crystal; symmetry; theory; result; lab value
BaSmCuS3; Cmcm; r²SCAN + spin-orbit coupling; intrinsic Seebeck coefficient at 900 K with DOS scattering -754 μV K⁻¹; -
perovskite NdScO3; -; PBE+D3; static dielectric constant ε0 25.5; static permittivity = 24.6 (capacitance at room temperature)